DFT results

DFT-r2SCAN gives MgO4Zn3 (Cmmm) (-1.6% uniaxial strain along [100]) an a-axis lattice constant of 5.923 angstrom, a unit cell dimension b of 8.585 angstrom, a length of lattice vector c of 3.019 angstrom, a theoretical density of 6.153 g/cm3, a nearest-neighbor distance averaged over all atoms of 2.111 angstrom and a shortest O–neighbor distance in the first coordination shell of 2.098 angstrom.

LAK predicts that Pd2In3 (P-3m1) has an a-axis lattice constant of 4.665 angstrom and a length of lattice vector c of 5.699 angstrom. Experimentally, it has a = 4.52, c = 5.49 Å (D5_13).

BLYP predicts that BaCuFS (P4/nmm) has an a-axis lattice constant of 4.217 angstrom and a length of lattice vector c of 9.274 angstrom. Experimentally, it has a = 4.123, c = 9.033 Å.

DFT-r2SCAN predicts that GaTiZr4 (P4/mmm) has an a-axis lattice constant of 3.128 angstrom, a length of lattice vector c of 12.80 angstrom, a theoretical density of 6.397 g/cm3, a nearest-neighbor distance averaged over all atoms of 2.988 angstrom and an average distance d_avg from Ti to the 12 nearest atoms of 3.065 angstrom.

DFT-r2SCAN predicts that Ag4Pd4Pt (I4/mmm) (+1% uniaxial strain along [001]) has an a-axis lattice constant of 8.507 angstrom, a length of lattice vector c of 3.953 angstrom, a theoretical density of 12.22 g/cm3, a nearest-neighbor distance averaged over all atoms of 2.803 angstrom, a shortest Ag–neighbor distance in the first coordination shell of 2.803 angstrom and a longest Ag–X distance (X = first-shell neighbor) of 2.884 angstrom.

DFT-r2SCAN predicts that PbSSeSn (R3m) has an a-axis lattice constant of 4.241 angstrom and a theoretical density of 6.727 g/cm3.

r2SCAN+rVV10 predicts that BN (P-6m2) has an a-axis lattice constant of 2.500 angstrom and a length of lattice vector c of 6.507 angstrom. In the lab, BN (P-6m2) shows a = 2.504, c = 6.674 Å (α-BN, graphite type).

DFT-PBEsol predicts that SrCuMnGe2 (I-4m2) has an a-axis lattice constant of 4.209 angstrom, a length of lattice vector c of 10.44 angstrom, a theoretical density of 6.309 g/cm3, a nearest-neighbor distance averaged over all atoms of 2.622 angstrom, a shortest Mn–neighbor distance in the first coordination shell of 2.463 angstrom and a longest Mn–X distance (X = first-shell neighbor) of 2.463 angstrom.

DFT-r2SCAN predicts that BaCaPb (Pnma) (-1.5% biaxial strain in the (100) plane) has an a-axis lattice constant of 9.037 angstrom, a unit cell dimension b of 5.276 angstrom, a length of lattice vector c of 9.596 angstrom, a theoretical density of 5.584 g/cm3, a nearest-neighbor distance averaged over all atoms of 3.364 angstrom and a shortest Ca–neighbor distance in the first coordination shell of 3.242 angstrom.

DFT-r2SCAN gives Al3CuRu (I4mm) an a-axis lattice constant of 3.123 angstrom and a length of lattice vector c of 13.87 angstrom.

DFT-r2SCAN gives Te-site S in RhTe2Y6 (P31m) (1 in 6) an a-axis lattice constant of 8.309 angstrom, a length of lattice vector c of 3.989 angstrom, a mean dopant–neighbour distance over the 9 closest atoms of 3.148 angstrom and a ΔV_atom/V_atom of -1.933 %.

r2SCAN+rVV10 gives CrCu2S4 (P-42m) (-2% biaxial strain in the (001) plane) an a-axis lattice constant of 5.103 angstrom, a length of lattice vector c of 5.180 angstrom, a theoretical density of 3.784 g/cm3, a nearest-neighbor distance averaged over all atoms of 2.154 angstrom, a shortest Cr–neighbor distance in the first coordination shell of 2.124 angstrom and a longest Cr–X distance (X = first-shell neighbor) of 2.124 angstrom.